Ag2CuPTe4 [I-4] by r2SCAN+rVV10 → isochoric heat capacity (50 K) 96.0 J/(mol K), isochoric heat capacity (100 K) 149.6 J/(mol K), isochoric heat capacity (200 K) 182.4 J/(mol K), isochoric heat capacity (298 K) 191.2 J/(mol K), isochoric heat capacity (600 K) 197.6 J/(mol K), isochoric heat capacity (1000 K) 198.4 J/(mol K)
YRu2Cd3 [P6/mmm] by PBEsol+DMFT → electronic heat capacity coefficient γ 20.754 mJ/(mol K²)
Sr2RhIrO8 [P-1] by r2SCAN → vibrational entropy (50 K) 22 J/(mol K), vibrational entropy (100 K) 72 J/(mol K), vibrational entropy (200 K) 172 J/(mol K), vibrational entropy (298 K) 256 J/(mol K), vibrational entropy (600 K) 436 J/(mol K), vibrational entropy (1000 K) 582 J/(mol K)
Ti2MnCoIr2Al2 [P-4m2] by r2SCAN → energy above hull 0.0 meV/atom, cohesive energy 5.68 eV/atom, states at Fermi level 0.36 per eV per atom, unenhanced Sommerfeld coefficient 6.80 mJ/(mol K²), density 9.67 g/cm³, formation energy with spin-orbit coupling -0.826 eV/atom
Mg5Ir2AgIn2 [P4/mbm] by r2SCAN → energy above hull 100 meV/atom, cohesive energy 3.29 eV/atom, states at Fermi level 0.28 per eV per atom, unenhanced Sommerfeld coefficient 6.6 mJ/(mol K²), density 7.40 g/cm³, formation energy with spin-orbit coupling -0.233 eV/atom
ZrFe4Zn8 [I4/mmm] by r2SCAN → energy above hull 97 meV/atom, cohesive energy 2.82 eV/atom, states at Fermi level 0.61 per eV per atom, unenhanced Sommerfeld coefficient 18.6 mJ/(mol K²), density 7.59 g/cm³
CaLa2Ga2 [P4/mbm] by r2SCAN → energy above hull 41 meV/atom, cohesive energy 3.67 eV/atom, states at Fermi level 0.84 per eV per atom, unenhanced Sommerfeld coefficient 9.95 mJ/(mol K²), density 5.10 g/cm³
ordered Mg0.2Zn0.8O [P3m1] by harmonic phonons in HSE06 (as a correction to r2SCAN's) → vibrational entropy at 298 K by HSE06 40.4 J/(mol K), harmonic heat capacity at 298 K by HSE06 39.0 J/(mol K), ratio of the lowest phonon gap's upper edge to its lower (1 if there is no gap) by HSE06 1, highest phonon at Γ without the LO shift by HSE06 654 cm⁻¹, most imaginary phonon (negative, or 0 if there is none) by HSE06 0 cm⁻¹, lowest optical phonon at Γ (negative if imaginary) by HSE06 37 cm⁻¹
1T-PdSe2 [P-3m1], external pressure of 4 GPa by PBEsol+DMFT → electronic heat capacity coefficient γ 3.102 mJ/(mol K²)
CoGa3 [Pnma] by r2SCAN → energy above hull 53 meV/atom, cohesive energy 3.45 eV/atom, states at Fermi level 0.42 per eV per atom, unenhanced Sommerfeld coefficient 3.96 mJ/(mol K²), density 7.77 g/cm³; vs expt.: CoGa3 (tetragonal, P42/mnm): Sommerfeld coefficient = 2.5 mJ/(mol K²)
TiNbMoAl5 [P4/mmm] by PBEsol+DMFT → electronic heat capacity coefficient γ 11.592 mJ/(mol K²)
Ca5Sn2P6 [Pbam] by r2SCAN → vibrational entropy (50 K) 32 J/(mol K), vibrational entropy (100 K) 121 J/(mol K), vibrational entropy (200 K) 282 J/(mol K), vibrational entropy (298 K) 398 J/(mol K), vibrational entropy (600 K) 615 J/(mol K), vibrational entropy (1000 K) 779 J/(mol K)
Pt4In7Sn [P-43m] by PBEsol → mean linear thermal expansion coefficient at 300 K 11.96 10⁻⁶/K, mean Grüneisen parameter at 300 K 2.024, heat capacity at constant pressure at 300 K 301.3 J/(mol K), entropy at 298.15 K 514.6 J/(mol K)
cubic Laves phase NdPt2 by r2SCAN (remark: 4f levels left out) → energy above hull 0.0 meV/atom, states at Fermi level 0.28 per eV per atom, unenhanced Sommerfeld coefficient 1.95 mJ/(mol K²), density 15.21 g/cm³, formation energy with spin-orbit coupling -1.110 eV/atom; vs expt.: formation enthalpy = -293.8 kJ/mol, or -1.015 eV/atom (powder, direct synthesis calorimetry)
Ca2Au3Sn2 [R-3m] by r2SCAN → energy above hull 8 meV/atom, cohesive energy 3.69 eV/atom, states at Fermi level 0.32 per eV per atom, unenhanced Sommerfeld coefficient 5.25 mJ/(mol K²), density 9.42 g/cm³, formation energy with spin-orbit coupling -0.702 eV/atom
CaLaTi2O6 [Pmn21] by r2SCAN → energy above hull 0.0 meV/atom, cohesive energy 6.75 eV/atom, states at Fermi level 0.27 per eV per atom, unenhanced Sommerfeld coefficient 6.4 mJ/(mol K²), density 5.23 g/cm³
CoRhIr [Imm2] by r2SCAN → energy above hull 86 meV/atom, cohesive energy 5.70 eV/atom, states at Fermi level 1.24 per eV per atom, unenhanced Sommerfeld coefficient 8.73 mJ/(mol K²), density 15.02 g/cm³, formation energy with spin-orbit coupling 0.050 eV/atom
CuAu4In4 [I-42m] by r2SCAN → energy above hull 81 meV/atom, cohesive energy 3.19 eV/atom, states at Fermi level 0.32 per eV per atom, unenhanced Sommerfeld coefficient 6.84 mJ/(mol K²), density 11.11 g/cm³, formation energy with spin-orbit coupling -0.166 eV/atom
Co4Al3Ge [Pmmm], -1% uniaxial strain along [001] by PBEsol+DMFT → electronic heat capacity coefficient γ 26.352 mJ/(mol K²)
K3HoSi2O7 [P63/mcm] by r2SCAN → isochoric heat capacity (50 K) 56 J/(mol K), isochoric heat capacity (100 K) 129 J/(mol K), isochoric heat capacity (200 K) 203 J/(mol K), isochoric heat capacity (298 K) 242 J/(mol K), isochoric heat capacity (600 K) 294 J/(mol K), isochoric heat capacity (1000 K) 312 J/(mol K)
Ca2Au7Ge2 [C2/m] by r2SCAN → energy above hull 93 meV/atom, cohesive energy 3.65 eV/atom, states at Fermi level 0.36 per eV per atom, unenhanced Sommerfeld coefficient 9.2 mJ/(mol K²), density 11.69 g/cm³, formation energy with spin-orbit coupling -0.386 eV/atom
YZnAl [Pnma] by r2SCAN → energy above hull 0.0 meV/atom, cohesive energy 3.58 eV/atom, states at Fermi level 0.44 per eV per atom, unenhanced Sommerfeld coefficient 3.12 mJ/(mol K²), density 4.92 g/cm³
Sc2SbSe [P4/mmm] by PBEsol → lowest optical phonon at the zone centre (negative if imaginary) 62.68 cm⁻¹, mean linear thermal expansion coefficient at 300 K 13.99 10⁻⁶/K, thermal expansion coefficient across the c axis at 300 K 14.18 10⁻⁶/K, thermal expansion coefficient along the c axis at 300 K 13.60 10⁻⁶/K, mean Grüneisen parameter at 300 K 1.841, heat capacity at constant pressure at 300 K 98.20 J/(mol K)
Ag2CdSiTe4 [I-42m] by PBEsol → lowest optical phonon at the zone centre (negative if imaginary) 27.83 cm⁻¹, mean linear thermal expansion coefficient at 300 K 5.331 10⁻⁶/K, mean Grüneisen parameter at 300 K 0.595, heat capacity at constant pressure at 300 K 191.76 J/(mol K), entropy at 298.15 K 358.48 J/(mol K)